First-principles data

With LDA, we obtain for InSbNAs (P3m1) a density of states within about 0.2 eV of the Fermi level of 0.062 states/eV per atom.
Calculations on lanthanum aluminate (Imma) (ε_biax = +2.4% in the (001) plane) with GGA-PBEsol (remark: doubtful) yield a hole mass (harmonic mean over directions) of 1.687 m_e.
With HSE06 with spin-orbit coupling, we obtain for PbLa₃BiO₄(SO₄)S₂ (Cc) a band gap with spin-orbit coupling in HSE06 of 0.96 eV, a spin splitting at the valence edge in HSE06 of 99 meV, a linear coefficient of the valence edge's spin splitting in HSE06 of 1.21 eV Å, a share of Rashba's pattern in the valence edge's spins in HSE06 of 80 %, a share of the valence edge's spins on one axis in HSE06 of 73 % and an overall share of the valence edge's spins on one axis in HSE06 of 71 %.
Calculations on wurtzite zinc sulfide (P6₃mc) (uniaxial [11̄00] strain of +3%) with GGA-PBE yield a volume of 20 Å³/atom. When unstrained ZnS (P63mc) is measured, the volume is 19.81 Å³/atom (diffraction).
Calculations on cubic magnesium stannide (ε_biax = +1% in the (001) plane) with PET-OMat-S (machine-learned potential) yield a lowest optical phonon at the zone centre (negative if imaginary) of 169.6 cm⁻¹.
Calculations on IrCu (P6̄m2) with GGA-PBEsol yield a lowest optical phonon at the zone centre (negative if imaginary) of 106.9 cm⁻¹, a resistivity from phonons at 300 K (in the basal plane) of 17.18 μΩ cm, a resistivity from phonons at 300 K (along c) of 29.78 μΩ cm, an electron-phonon coupling constant λ of 0.483 and an electrons' mean free path at 300 K of 3.719 nm.
With GGA-PBEsol, we obtain for cubic potassium bismuthide (external pressure of 1.5 GPa) a lowest optical phonon at the zone centre (negative if imaginary) of 67.36 cm⁻¹.
With GGA-PBEsol, we obtain for rock-salt strontium sulfide (ε_biax = +4.5% in the (111) plane) a lowest optical phonon at the zone centre (negative if imaginary) of 156.7 cm⁻¹, a mean electronic relative permittivity of 4.777, a mean lattice thermal conductivity at 300 K of 7.088 W/(m K), a lattice thermal conductivity across the c axis at 300 K of 6.793 W/(m K), a lattice thermal conductivity along the c axis at 300 K of 7.678 W/(m K) and a mean lattice thermal conductivity at 300 K with a single isotope of each element of 7.123 W/(m K). Experiment gives unstrained SrS (rock-salt, Fm-3m) an electronic permittivity of 4.36.